Computed values

At the optB88-vdW level, As-site Te (site 1 of 2) in As4 La5 Sb1 (Immm) (1-in-12 replacement) shows a substitution energy E_sub of -0.57 eV.
At the HSE level, Cs2RbK3Br6 (C2/m) shows a calculated minimum direct band gap of 5.54 eV, a calculated band gap in the presence of spin-orbit coupling of 5.37 eV and a calculated smallest direct gap including spin–orbit coupling (SOC) of 5.37 eV.
At the GGA-PBEsol level, Cr4Zn (I4/m) (remark: without LO-TO splitting) shows an ω_max(Γ) of 314 1/cm.
At the GGA-PBE level, CrB-type YSi shows a volume of 21.7 Å³/atom.
According to r²SCAN, LaY3Ni8 (R3m) has a worst-axis ρ_0λ of 28.8 ×10⁻¹⁶ Ω m².
According to r²SCAN, Ba5 Ir2 O9 (P321) has a root mean square atomic displacement (Ba, ∥ c, 298 K) of 0.091 angstrom, a Ba RMS displacement ⊥ c at 298 K of 0.097 angstrom, a root mean square atomic displacement (Ir, ∥ c, 298 K) of 0.060 angstrom, an Ir RMS displacement ⊥ c at 298 K of 0.068 angstrom, a root mean square atomic displacement (O, ∥ c, 298 K) of 0.091 angstrom and an O RMS displacement ⊥ c at 298 K of 0.096 angstrom.
At the HSE level, Bi1 O3 Y1 (R3c) shows a calculated minimum direct band gap of 4.52 eV and a calculated band gap in the presence of spin-orbit coupling of 3.85 eV. In the lab, Bi1 O3 Y1 (defective fluorite-type cubic, Fm-3m) shows a smallest direct gap of 3.6 eV (film, spectroscopic ellipsometry and optical transmission).
At the r²SCAN level, scheelite-type RbIO4 shows an optical permittivity ε_opt of 2.56, an ionic part of the relative permittivity of 2.77, an optical refractive index of 1.60, a linear birefringence of 0.023, a reflectance in the transparent region below the gap of 0.053 and an electronic dipole polarizability of 9.35 Å³ per formula unit. As measured, it has a refractive index of 1.603 (powder, at 589 nm, in the basal plane, grain immersion in white light).